Computed values

Cl3 Mg1 Na1 (No. 62) (element: Na) was studied in a learned potential, harmonic, on a structure that the potential relaxed and DFT didn't, where its ratio of the lowest phonon gap's upper edge to its lower (1 if there is no gap) by a learned potential equals 1, its zero-point energy by a learned potential equals 32.2 meV per atom, its vibrational entropy at 298 K by a learned potential equals 164.5 J/(mol K), its mean frequency of Na's vibrations by a learned potential equals 137 cm⁻¹ and its root-mean-square displacement of Na along one axis at 298 K by a learned potential equals 0.166 Å.
Within r2SCAN, harmonic, Cs2ZrF6 (P-3m1) is found to have a ratio of the lowest phonon gap's upper edge to its lower (1 if there is no gap) by r2SCAN of 1.06, a zero-point energy by r2SCAN of 38.0 meV per atom and a vibrational entropy at 298 K by r2SCAN of 320.4 J/(mol K).
Measurements on LaAgSb2 (P4/nmm) find a linear thermal expansion coefficient of 15 10⁻⁶/K (single crystal, 300 K, capacitive dilatometry of Bud'ko et al.). LaAgSb2 (P4/nmm) was studied in PET-OMAD-S (machine-learned potential), where its lowest optical phonon at the zone centre (negative if imaginary) equals 47.84 cm⁻¹, its mean linear thermal expansion coefficient at 300 K equals 14.79 10⁻⁶/K, its mean Grüneisen parameter at 300 K equals 1.831, its heat capacity at constant pressure at 300 K equals 100.24 J/(mol K) and its entropy at 298.15 K equals 186.28 J/(mol K).
Within PBEsol, harmonic, Cu1 Na1 S1 (No. 194) is found to have a ratio of the lowest phonon gap's upper edge to its lower (1 if there is no gap) by PBEsol of 1.16, a zero-point energy by PBEsol of 32.3 meV per atom, a vibrational entropy at 298 K by PBEsol of 99.9 J/(mol K) and a harmonic heat capacity at 298 K by PBEsol of 69.9 J/(mol K).
B2 Hf2 W1 (No. 127) was studied in PET-OMAD, quasi-harmonic to first order, at constant pressure (on a structure that the potential relaxed and DFT didn't), where its heat capacity at constant pressure at 300 K by a learned potential equals 105.0 J/(mol K).
B6 Re1 Ti3 (No. 38) was studied in PBEsol, quasi-harmonic to first order, at constant pressure, where its heat capacity at constant pressure at 300 K by PBEsol equals 162 J/(mol K).
S28 Ti9 Zr5 (No. 10) was studied in r2SCAN+rVV10, harmonic, at constant volume, where its harmonic heat capacity at 298 K by r2SCAN equals 937 J/(mol K).
Li2 O2 Zn1 (No. 8) was studied in a learned potential, harmonic, on a structure that the potential relaxed and DFT didn't, where its ratio of the lowest phonon gap's upper edge to its lower (1 if there is no gap) by a learned potential equals 1, its zero-point energy by a learned potential equals 72.7 meV per atom and its vibrational entropy at 298 K by a learned potential equals 80.5 J/(mol K).
Within PBEsol, full-Heusler HfNi2Sn (No. 225) is found to have a lowest optical phonon at the zone centre (negative if imaginary) of 118.0 cm⁻¹, a mean linear thermal expansion coefficient at 300 K of 12.82 10⁻⁶/K, a mean Grüneisen parameter at 300 K of 2.429, a heat capacity at constant pressure at 300 K of 100.36 J/(mol K) and an entropy at 298.15 K of 156.92 J/(mol K).
Si2 Tc2 Th1 (No. 139) was studied in PBEsol, harmonic, where its ratio of the lowest phonon gap's upper edge to its lower (1 if there is no gap) by PBEsol equals 1.4, its zero-point energy by PBEsol equals 40.2 meV per atom and its vibrational entropy at 298 K by PBEsol equals 153.0 J/(mol K).
Experiment gives NaI (Fm-3m) a linear thermal expansion coefficient of 44.7 10⁻⁶/K (300 K), a Grüneisen parameter of 1.71 (NaCl structure, from thermal data), a heat capacity of 52.1 J/(mol K) (298 K) and a standard entropy of 98.5 J/(mol K) (298 K). Within PBE, B1 sodium iodide (NaI) is found to have a mean linear thermal expansion coefficient at 300 K of 47.30 10⁻⁶/K, a mean Grüneisen parameter at 300 K of 1.882, a heat capacity at constant pressure at 300 K of 53.00 J/(mol K) and an entropy at 298.15 K of 100.22 J/(mol K).
Cs6 O1 Te2 (No. 225) (element: Cs) was studied in PET-OMAD, harmonic (on a structure that the potential relaxed and DFT didn't), where its ratio of the lowest phonon gap's upper edge to its lower (1 if there is no gap) by a learned potential equals 1.17, its zero-point energy by a learned potential equals 13.6 meV per atom, its vibrational entropy at 298 K by a learned potential equals 511.2 J/(mol K), its harmonic heat capacity at 298 K by a learned potential equals 220.5 J/(mol K), its mean frequency of Cs's vibrations by a learned potential equals 54 cm⁻¹ and its root-mean-square displacement of Cs along one axis at 298 K by a learned potential equals 0.189 Å.
As measured, NbC (Fm-3m) has a standard entropy of 8.9 cal/(mol K) (298 K) and a heat capacity of 36.23 J/(mol K) (single crystal, 298 K). Within PBEsol, harmonic, rock-salt NbC (Fm-3m) (element: Nb) is found to have a ratio of the lowest phonon gap's upper edge to its lower (1 if there is no gap) by PBEsol of 2.23, a zero-point energy by PBEsol of 72.1 meV per atom, a vibrational entropy at 298 K by PBEsol of 34.8 J/(mol K), a harmonic heat capacity at 298 K by PBEsol of 36.6 J/(mol K), a mean frequency of Nb's vibrations by PBEsol of 195 cm⁻¹ and a root-mean-square displacement of Nb along one axis at 298 K by PBEsol of 0.051 Å.
Within PBEsol, Au1 La1 Sb2 (No. 129) is found to have a lowest optical phonon at the zone centre (negative if imaginary) of 38.73 cm⁻¹, a mean linear thermal expansion coefficient at 300 K of 14.86 10⁻⁶/K, a mean Grüneisen parameter at 300 K of 2.041, a heat capacity at constant pressure at 300 K of 101.28 J/(mol K) and an entropy at 298.15 K of 187.92 J/(mol K).
Within PBEsol, C1 Ge2 Si1 (No. 115) is found to have a lowest optical phonon at the zone centre (negative if imaginary) of 120.8 cm⁻¹, a mean linear thermal expansion coefficient at 300 K of 4.560 10⁻⁶/K, a mean Grüneisen parameter at 300 K of 0.741, a heat capacity at constant pressure at 300 K of 80.36 J/(mol K) and an entropy at 298.15 K of 86.44 J/(mol K).
ordered Cd0.5Hg0.5S (No. 160) was studied in PET-OMAD-S (machine-learned potential), where its lowest optical phonon at the zone centre (negative if imaginary) equals 29.86 cm⁻¹, its mean linear thermal expansion coefficient at 300 K equals 4.128 10⁻⁶/K, its mean Grüneisen parameter at 300 K equals 0.474, its heat capacity at constant pressure at 300 K equals 46.76 J/(mol K) and its entropy at 298.15 K equals 80.14 J/(mol K).